Calculated properties

Formula & Symmetry & System & Theory & Remark & Highest-frequency Γ mode without LO–TO splitting [cm-1] & measured \\
\hline
AlSiCN & P3m1 & biaxially strained by -3% in the (11-20) plane & r2SCAN & without LO-TO splitting & 851 & - \\
Ti$_{2}$InTe$_{4}$ & P2/m & - & PBEsol & without LO-TO splitting & 282 & - \\
La$_{3}$CuGe$_{3}$ & Imm2 & - & MACE-MPA-0 (machine-learned potential) & without LO-TO splitting & 212 & - \\
BaTiO$_{3}$ (barium titanate) & R-3 & in the BaZrO$_{3}$ lattice & PBEsol & without LO-TO splitting & 644 & unstrained BaTiO3 (tetragonal perovskite, P4mm): highest zone-centre phonon 520 cm⁻¹ (powder, 300 K, Raman spectroscopy) \\
V$_{2}$O$_{5}$ (vanadium pentoxide) & P2$_{1}$/c & - & r²SCAN+rVV10 & without LO-TO splitting & 1064 & V2O5 (layered V2O5 (PDF 41-1426), Pmmn): highest zone-centre phonon 996 cm⁻¹ (powder, operando Raman spectroscopy) \\
BN & P-6m2 & - & r²SCAN+rVV10 & without LO-TO splitting & 1367 & BN (hexagonal, P63/mmc): highest zone-centre phonon 1370 cm⁻¹ (Lorentz oscillator parameters from literature infrared data) \\
tetragonal cesium bifluoride & - & - & r2SCAN & without LO-TO splitting & 1344 & - \\
HfTa2Pt2S10 & C2/m & - & r²SCAN+D3(BJ) & without LO-TO splitting & 377 & - \\
ordered BiSeI$_{0.5}$Br$_{0.5}$ & Pm & ε_[001] = +0.8%, uniaxial & HSE06+D3 & without LO-TO splitting & 183 & - \\
elpasolite cesium sodium lanthanum chloride & Fm-3m & - & r²SCAN+rVV10 & has imaginary modes; without LO-TO splitting & 287 & - \\
La$_{2}$AsSe & P4/mmm & - & SevenNet-0 (machine-learned potential) & without LO-TO splitting & 156 & - \\
SrInN & P4/nmm & - & PBEsol & without LO-TO splitting & 600 & - \\
C$_{14}$H$_{8}$N$_{2}$O$_{6}$U & P-1 & - & r²SCAN+rVV10 & without LO-TO splitting & 3207 & - \\
Si(SO4)2 & C2/m & - & r²SCAN+rVV10 & without LO-TO splitting & 1402 & - \\
V9S8 & P1 & - & r²SCAN+U & without LO-TO splitting & 385 & - \\
ordered Sn$_{0.125}$Ge$_{0.125}$Si$_{0.75}$ & Pmm2 & sheared by +4.5% between the [010] and [001] axes & r2SCAN & without LO-TO splitting & 492 & - \\
CsH2PO3 & P21/c & - & r2SCAN & without LO-TO splitting & 3056 & - \\
Ta8Al & I4/mmm & - & PET-OMat-S (machine-learned potential) & without LO-TO splitting & 300 & - \\
Ga$_{2}$B$_{4}$As$_{3}$Sb$_{3}$ & P3m1 & - & PBEsol & doubtful: the smearing may have much effect on the result; without LO-TO splitting & 645 & - \\
Ho$_{3}$Cu$_{3}$Sb$_{4}$ & I-43d & - & r2SCAN & without LO-TO splitting & 211 & - \\
MgCoCr$_{4}$O$_{8}$ & F-43m & - & r²SCAN+U & without LO-TO splitting & 685 & - \\
IrPS & P2$_{1}$3 & ε_[001] = +3.6%, uniaxial & r2SCAN & without LO-TO splitting & 465 & - \\
Sc$_{4}$AsSe$_{3}$ & Cmmm & - & HSE06 & without LO-TO splitting & 273 & - \\
RbPt$_{2}$Se$_{3}$ & R-3m & - & r²SCAN+rVV10 & without LO-TO splitting & 228 & - \\